Simulation summary

triclinic C$_{26}$H$_{24}$Cd$_2$N$_6$O$_{14}$ in P-1 was studied in r²SCAN+rVV10, where its bulk modulus B$_0$ equals 12 GPa.

orthorhombic MgIr$_3$ in Cmmm was studied in r2SCAN, where its Drude plasma energy ħΩ_p equals 7.07 eV, its rms electron group velocity at E$_F$ equals 6.12 ×10⁵ m/s, its figure of merit ρ$_{0λ}$ equals 6.63 ×10⁻¹⁶ Ω m², its minimum plasma frequency equals 6.16 eV, its largest intraband plasma frequency equals 8.45 eV and its ρ × λ (best axis) equals 5.11 ×10⁻¹⁶ Ω m².

Within vdW-DF2, Sr3V2O8 in R-3m is found to have a cell volume per atom of 15.2 Å^3/atom. Measurements on it find a volume of 14.10 Å³/atom (diffraction).

NiPt3Si8 in Pm-3m was studied in vdW-DF2, where its minimum optical phonon frequency ω$_{min}$ at the Γ point (imaginary modes negative) equals 69.95 cm-1.

tetragonal BaSr$_2$Tc$_3$O$_9$ in I4/mmm (transition: Néel) was studied in HSE06 fit to orders, where its molecular-field Néel point (HSE06 fit to ordered spin states) equals 1319 K, its paramagnetic Curie temperature θ$_p$ by energy-mapping analysis with HSE06 equals -1848 K, its magnon bandwidth from HSE06 energy mapping equals 244 meV and its magnon velocity from HSE06 energy mapping equals 84.7 km s⁻¹.

Within r2SCAN, monoclinic Ti$_2$CoGe$_2$ in C2/m is found to have a density of states at the Fermi energy of 0.67 per eV per atom.

GeV4Te4S4 in F-43m was studied in r2SCAN, where its absolute local spin moment on V including SOC equals 1.40 μ_B.

a monoclinic CaMnF$_6$(100) slab in C2/m (3.9 Å thick layer) was studied in r2SCAN, where its conduction band minimum below the vacuum level equals 5.71 eV.

Within r²SCAN+rVV10, monoclinic Ta$_2$PtSe$_6$ in C2/m is found to have a C46 of -6.0 GPa.

Within GW (G0W0 from PBEsol), 1T-TiTe$_2$ (uniaxial strain ε = +1.5% along [1-100]) is found to have a theoretical band gap E$_g$ of 0.00 eV. Experiment gives unstrained TiTe2 (P-3m1) a band gap of 0 eV (metallic, no gap).

Within r²SCAN+rVV10, the ScGe$_2$(010)/AlSb(100) interface (remark: this method failed a lab check: work of separation) is found to have a work of separation of 1.54 J/m2.

rhombohedral RbCmO$_2$ in R-3m was studied in r2SCAN, where its closest curium–oxygen separation equals 2.40 Å and its distance between the nearest rubidium and oxygen atoms equals 2.95 Å.